DFT results

| crystal | space group | system | method | remark | result | experiment |
|---|---|---|---|---|---|---|
| Sr2La2O5 | Cmcm | - | DFT-r2SCAN | - | E_f -3.32 eV per atom | - |
| BiTbTe3 | R3m | - | DFT-HSE06 | 4f levels left out | computed min. direct gap 1.43 eV | - |
| LiAlGeO4 | Imma | - | DFT-r2SCAN | - | E_f -2.50 eV per atom | - |
| SiGe | R-3m | - | PW91 | - | computed minimum direct band gap 0.499 eV | - |
| GaIr3SiY | Pmma | - | DFT-r2SCAN | - | mass per unit volume 12.76 g/cm3; cohesive energy (E_coh) 6.35 eV per atom; N(EF) 0.383 per eV per atom | - |
| Zn2SiO4 | I-42d | - | DFT-PBE | doubtful | harmonic mean of the directional hole effective masses 2.981 m₀ | - |
| FeH3La | Pm-3m | - | DFT-r2SCAN | - | maximum on-site magnetic moment 1.82 Bohr magnetons; magnetisation μ0M 0.00 T; absolute value of the spin polarization at EF 0.0 %; energy by which FM order is favored over the best competing order -60.5 meV per magnetic atom | - |
| La5O12Sc3 | P-1 | - | DFT-r2SCAN | without LO-TO splitting | highest phonon wavenumber at q = 0 (without LO–TO splitting) 641 cm⁻¹ | - |
| AgO4Pt2 | R-3m | - | DFT-r2SCAN | - | computed bandgap energy 0.00 eV | - |
| FeLi2O3 | Cc | double counting: following, kelvin: 600 | PBEsol+DMFT at 600 K, paramagnetic | - | PM-phase electronic gap within DMFT 0.3 eV; largest screened local moment along one axis from paramagnetic DMFT 3.8 Bohr magnetons; largest instantaneous local magnetic moment along one axis from DMFT 3.95 Bohr magnetons | - |
| ordered ZnSiSb0.75As1.25 | P1 | - | DFT-r2SCAN | - | total magnetic moment per atom 0.00 μB/atom | - |
| NaReO4 | I41/a | - | DFT-r2SCAN | - | V/N 13.8 Å^3/atom | - |
| AcCaN3 | Cm | - | DFT-PBEsol | - | mass per unit volume 6.50 g/cm3; N(EF) 0.27 per eV per atom | - |
| CaPt(CN)4 | P4/mmm | - | DFT-r2SCAN | - | mass per unit volume 3.24 g/cm3; cohesive energy (E_coh) 5.97 eV per atom | - |
| Al3As2P | I-4m2 | - | DFT (LDA) | - | min. optical phonon freq. at Γ (imag. as negative) 89.73 cm⁻¹ | - |
| c-AsB | - | -2.4% equibiaxial strain in (111) | DFT-PBE | - | V/N 13.4 Å^3/atom | unstrained AsB (F-43m): volume 13.63 Å³/atom (diffraction) |